1. MgCdGe2AsP3 [P1]: r2SCAN+rVV10 atomic volume 22.6 Å³ per atom
2. Ga2GeBi [I-42d]: r2SCAN+rVV10 atomic volume 26.8 Å³ per atom
3. Ba2Ca2IBr7 [Cm]: HSE06+D3(BJ) atomic volume 36.7 Å³ per atom
4. HfScAg8 [P4/m]: OFR2 atomic volume 17.2 Å³ per atom
5. CdZnTe2 [Pna2_1]: r2SCAN+rVV10 atomic volume 31.2 Å³ per atom
6. Mg4Zn4Se7Te [P3m1]: PBEsol atomic volume 25.0 Å³ per atom
7. CaMgGa2 [Pnma]: r2SCAN atomic volume 22.9 Å³ per atom
8. LiAg3HfSe4 [P-43m]: PBEsol atomic volume 25.2 Å³ per atom
9. TlZnGaBr4 [P2_1/m]: r2SCAN+rVV10 atomic volume 30.7 Å³ per atom
10. GaAlPAs [R3m], -2% [0001] uniaxial strain: SCAN0 atomic volume 20.9 Å³ per atom
11. Pd9AlSn2 [P4/mmm]: r2SCAN atomic volume 15.5 Å³ per atom
12. ZnIn2GeN4 [I-42m]: r2SCAN atomic volume 13.4 Å³ per atom
13. Li2Ga3N3H2 [R3m]: HSE06 atomic volume 10.6 Å³ per atom
14. WO3N2H4 [P3221]: r2SCAN+U+rVV10 atomic volume 8.8 Å³ per atom [experimental value: volume 8.96 Å³/atom (100 K, diffraction)]
15. AgAu5Ga [P4/mmm]: r2SCAN atomic volume 18.0 Å³ per atom
16. Al2SSe2 [Cc]: r2SCAN atomic volume 24.4 Å³ per atom
17. ZrNb5C4 [C2/m]: r2SCAN atomic volume 13.5 Å³ per atom
18. X2-Sc2SiO5 [C2/c], -0.75% biaxial strain in the (001) plane: PET-MAD-S 1.6+D3(BJ) (machine-learned potential) atomic volume 11.5 Å³ per atom
19. Zr5Ru6Zn [Immm]: r2SCAN atomic volume 16.6 Å³ per atom
20. MgCu2SiSeTe3 [Cm], +2.25% equibiaxial strain in (001): HSE06 atomic volume 26.9 Å³ per atom
21. LiRhGa2 [Fm-3m]: r2SCAN atomic volume 13.6 Å³ per atom [experimental value: volume 13.55 Å³/atom (diffraction)]
22. Na2La4Ta2S11O [P1]: r2SCAN atomic volume 22.8 Å³ per atom
23. Sc2PdCuAl4 [Amm2]: PET-MAD-S 1.6 (machine-learned potential) atomic volume 16.8 Å³ per atom
24. Cu6In9W5O20 [P-1], spin polarisation off: r2SCAN atomic volume 13.5 Å³ per atom
25. LiCr(PO4)(OH) [P-1]: r2SCAN+U atomic volume 9.5 Å³ per atom
26. MgIrGe [P4/nmm]: PBEsol atomic volume 17.0 Å³ per atom
27. NiAg4Cu2 [I4/mmm]: EAM (force field) atomic volume 16.4 Å³ per atom
28. In5PSb4 [R3m], +3% biaxial strain in the (0001) plane: PBEsol atomic volume 34.1 Å³ per atom
29. AgGeF6 [P-1]: r2SCAN atomic volume 12.9 Å³ per atom
30. PtPbBiO6 [P312], +2.4% equibiaxial strain in (0001): PBEsol atomic volume 14.1 Å³ per atom
31. FeCo5Pt12 [Cmmm]: r2SCAN atomic volume 14.1 Å³ per atom
32. cupric molybdate [P-1]: r2SCAN+U atomic volume 12.8 Å³ per atom